Computed values

Calculations on W-site Sb (Sb_W) (next to 4 S and 2 Se) in a sheet of WSSe (with 25% antimony) with r2SCAN+SOC yield a calculated widest gap near the Fermi level of 0.264 eV and a calculated gap between filled and empty levels of 0.000 eV.

Calculations on AuAgK2Cs2Sb2 (P-1) with HLE16 yield a mean electronic relative permittivity of 5.394 and a long-wavelength refractive index (mean over directions) of 2.323.

With r2SCAN+rVV10, we obtain for InGaAs2(001) [zincblende (100)] on CuBr(100), coincidence cell 2 (remark: not checked against measurements) a valence offset (film less substrate) of -0.50 eV and a conduction offset (film less substrate) of -1.13 eV.

With DFT (r2SCAN), we obtain for NiCaAs (I41md) a permittivity at 633 nm (ε1) of -7.1 and a permittivity at 633 nm (ε2) of 13.

With r2SCAN+U, we obtain for UCs2SBr5 (I4mm) an electron mass (in the ab plane) of 4.1 m_e.

With DFT (r2SCAN), we obtain for InSc2S4 (Fd-3m) a mean Bader basin volume (Sc) of 10.4 Å³, a mean Bader basin volume (In) of 21.4 Å³ and a mean Bader basin volume (S) of 29.0 Å³.

Calculations on RhNiNb2 (I4/mmm) with DFT (r2SCAN) yield a resistivity times mean free path along worst axis of 7.54 ×10⁻¹⁶ Ω m².

Calculations on Sr3LaC2N4F5 (Cm) with DFT (r2SCAN) yield a highest phonon frequency of 2129 cm-1, a highest longitudinal phonon frequency at gamma of 2127 cm-1, a mean phonon frequency of 382 cm-1, a Debye temperature of the mean phonon frequency of 732 K, a widest phonon gap of 720 cm-1 and a zero point energy of 71.0 meV/atom.

With r2SCAN+rVV10, we obtain for C12H12BF2N3O (P-1) a mean Bader basin volume (C) of 9.2 Å³, a mean Bader basin volume (H) of 6.3 Å³, a mean Bader basin volume (B) of 1.1 Å³, a mean Bader basin volume (O) of 15.1 Å³, a mean Bader basin volume (N) of 14.2 Å³ and a mean Bader basin volume (F) of 15.0 Å³.

Calculations on SnCdCu2SeS3 (Cm) with DFT (r2SCAN) yield a rms displacement at 298 K (Sn, a) of 0.100 Å, a rms displacement at 298 K (Sn, b) of 0.097 Å, a rms displacement at 298 K (Sn, c) of 0.098 Å, a rms displacement at 298 K (Se, a) of 0.104 Å, a rms displacement at 298 K (Se, b) of 0.109 Å and a rms displacement at 298 K (Se, c) of 0.109 Å.

Calculations on NbI3BrCl (P-1) with r2SCAN+rVV10 yield an electrons per atom (filled shells, Nb 4d) of 3.8, an electrons per atom (filled shells, I 5p) of 5.1, a band centre from the valence band top (filled shells, I 5p) of -1.66 eV, an electrons per atom (filled shells, Br 4p) of 5.2, a band centre from the valence band top (filled shells, Br 4p) of -2.14 eV and an electrons per atom (filled shells, Cl 3p) of 5.3.

Calculations on the 119Sn Mössbauer spectrum of Li2BaSnTe4 (I-42m) with r2SCAN+rVV10 yield an isomer shift against CaSnO3 or SnO2 (Sn) of 1.79 mm/s, a quadrupole splitting (Sn) of -0.05 mm/s, a field gradient Vzz (Sn) of 0.62 ×10²¹ V/m² and a field gradient's asymmetry (Sn) of 0.00.

With optB88-vdW, we obtain for SnSc2PbO6 (R3) (remark: doubtful: it includes the strain energy of another functional's geometry) an energy of formation of -2.73 eV/atom.

Calculations on BaAl2Ge2 (I4/mmm) with DFT (r2SCAN) yield a density of 4.70 g/cm³, an energy above competing phases of 11 meV/atom, a cohesive energy of 3.88 eV/atom and a states at Fermi level of 0.19 per eV per atom.

With r2SCAN+SOC, we obtain for HfTiN2Se (C2/m) (remark: doubtful: it includes the strain energy of another functional's geometry) an energy of formation of -1.67 eV/atom.

Calculations on Ba2Zr6PCl17 (I4/m) with r2SCAN+rVV10 yield a distance to the next valence band of its spin of 1.75 eV.

Calculations on KAgCu2Br4 (I222) with DFT (r2SCAN) yield a hole mass (harmonic mean over directions) of 1.288 m_e.

Calculations on zinc selenide (110) with r2SCAN+rVV10 yield a surface semilocal electron affinity of 4.07 eV and a surface semilocal ionisation energy of 5.94 eV. Measurements on it find a surface electron affinity of 4.12 eV ((110) face, photoemission ionisation energy minus band gap) and a surface ionisation energy of 6.82 eV ((110) face, photothreshold).

With DFT (r2SCAN), we obtain for SnO5S (C2/c) (at 300 kelvin) a cubic forces at classical thermal displacements percent of harmonic of 13.

Calculations on lead sesquioxide (P21/c) (uniaxial strain ε = +1% along [100]) with DFT (PBEsol) yield a lowest optical phonon at the zone centre (negative if imaginary) of 40.12 cm⁻¹.

With r2SCAN+rVV10, we obtain for La3SnI3 (I4132) a density of 5.65 g/cm³, an energy above competing phases of -30 meV/atom, a cohesive energy of 4.33 eV/atom and a states at Fermi level of 0.44 per eV per atom.

With DFT (r2SCAN), we obtain for PdBaIO6 (C2) a calculated band gap of 0.98 eV.

With hybrid DFT (HSE06), we obtain for Co substituting for Pd in MgTiPdIn (P4mm) (12.5% Co) a density of states within about 0.4 eV of the Fermi level of 0.476 states/eV per atom.

With DFT (r2SCAN), we obtain for MnCaGe (P4/nmm) a mean spins with what they induce (Mn) of 4.43 μB.